As measured, CaVO3 (Pnma) has a Sommerfeld coefficient of 9.25 mJ/(mol K²) (below 20 K, by heat-pulse calorimetry, on a polycrystal). r²SCAN+Gutzwiller gives orthorhombic CaVO<sub>3</sub> in Pnma a mass enhancement by the Gutzwiller approximation of 1.13, an electronic heat capacity coefficient γ by the Gutzwiller approximation, per formula unit of 6.2 mJ/(mol K²) and a root-mean-square local moment along one axis by the Gutzwiller approximation, on the most magnetic site of 1.52 μB.